First-principles data

Calculations on KBa₂O₆I (Fm3̄m) with SevenNet-l3i5 (machine-learned potential) yield a vL (polycrystal) of 4.625 km/s, an aggregate shear-wave velocity VS of 2.349 km/s and a Debye characteristic temperature from elastic data of 306.3 K.

With PET-MAD-S 1.6 (machine-learned potential), we obtain for LiScAuTl (F4̄3m) a vL (polycrystal) of 3.200 km/s, an aggregate shear-wave velocity VS of 1.547 km/s and a Debye characteristic temperature from elastic data of 195.1 K.

Calculations on Cr3Rh7 (C2/m) with PBEsol (remark: not the ground state) yield a vL (polycrystal) of 6.507 km/s, an aggregate shear-wave velocity VS of 3.811 km/s and a Debye characteristic temperature from elastic data of 535.1 K.

Calculations on UGe₃ (Pm3̄m) with CHGNet 0.3.0 (machine-learned potential) yield a vL (polycrystal) of 3.302 km/s, an aggregate shear-wave velocity VS of 1.525 km/s and a Debye characteristic temperature from elastic data of 192.5 K.

With PBEsol, we obtain for MnFe₄Co₂Pt (I4/mmm) a vL (polycrystal) of 5.647 km/s, an aggregate shear-wave velocity VS of 2.925 km/s and a Debye characteristic temperature from elastic data of 427.2 K.

In experiments on CeO2 (Fm-3m), the longitudinal speed of sound is 6.357 km/s (cubic fluorite, ceramic, ultrasonic time of flight in Paris-Edinburgh press), the transverse speed of sound is 3.39 km/s (cubic fluorite, ceramic, ultrasonic time of flight in Paris-Edinburgh press) and the Debye temperature is 455 K (polycrystal, calorimetric, T^3 term of the heat capacity below 10 K). Calculations on ceria (cerium dioxide) with PBEsol yield a vL (polycrystal) of 6.418 km/s, an aggregate shear-wave velocity VS of 3.322 km/s and a Debye characteristic temperature from elastic data of 469.6 K.

With PET-OMat-S (machine-learned potential), we obtain for Ti2NbSn (Fm-3m) a vL (polycrystal) of 5.105 km/s, an aggregate shear-wave velocity VS of 2.379 km/s and a Debye characteristic temperature from elastic data of 304.3 K.

With PET-MAD-S 1.6 (machine-learned potential), we obtain for In₂Al₄As₃PSb₂ (C2) a vL (polycrystal) of 4.774 km/s, an aggregate shear-wave velocity VS of 2.636 km/s and a Debye characteristic temperature from elastic data of 294.4 K.

With PBEsol, we obtain for Sc₆In₃PN₂ (C2/m) a vL (polycrystal) of 5.725 km/s, an aggregate shear-wave velocity VS of 3.314 km/s and a Debye characteristic temperature from elastic data of 416.7 K.

Calculations on GaAlB₂Sb₄ (Pmm2) with PBEsol yield a vL (polycrystal) of 4.857 km/s, an aggregate shear-wave velocity VS of 2.807 km/s and a Debye characteristic temperature from elastic data of 326.3 K.

With PBEsol, we obtain for PdNi₃ (R3̄m) a vL (polycrystal) of 5.823 km/s, an aggregate shear-wave velocity VS of 3.040 km/s and a Debye characteristic temperature from elastic data of 447.0 K.

Calculations on half-Heusler ScPtSb with r2SCAN yield a vL (polycrystal) of 4.678 km/s, an aggregate shear-wave velocity VS of 2.540 km/s and a Debye characteristic temperature from elastic data of 303.9 K.

Calculations on TaNb3V4Al4 (Pmm2) with PBEsol yield a vL (polycrystal) of 6.388 km/s, an aggregate shear-wave velocity VS of 3.474 km/s and a Debye characteristic temperature from elastic data of 465.7 K.

When CdSnO3 (perovskite structure, Pnma) is measured, the longitudinal speed of sound is 6.33 km/s (polycrystal) and the transverse speed of sound is 3.38 km/s (polycrystal). With PBEsol, we obtain for cadmium metastannate (R3c) a vL (polycrystal) of 5.900 km/s, an aggregate shear-wave velocity VS of 3.108 km/s and a Debye characteristic temperature from elastic data of 446.8 K.

With MACE-MPA-0 (machine-learned potential), we obtain for Sr₂Pd (Fm3̄m) a vL (polycrystal) of 2.897 km/s, an aggregate shear-wave velocity VS of 1.436 km/s and a Debye characteristic temperature from elastic data of 145.5 K.

Calculations on HfZrC (Pmn2₁) with PBEsol yield a vL (polycrystal) of 5.564 km/s, an aggregate shear-wave velocity VS of 3.091 km/s and a Debye characteristic temperature from elastic data of 403.8 K.

With PBEsol, we obtain for MoAg₂ (Immm) a vL (polycrystal) of 4.506 km/s, an aggregate shear-wave velocity VS of 1.895 km/s and a Debye characteristic temperature from elastic data of 252.6 K.

With HSE06, we obtain for NbVB8 (C2/m) a vL (polycrystal) of 11.00 km/s, an aggregate shear-wave velocity VS of 6.882 km/s and a Debye characteristic temperature from elastic data of 1111 K.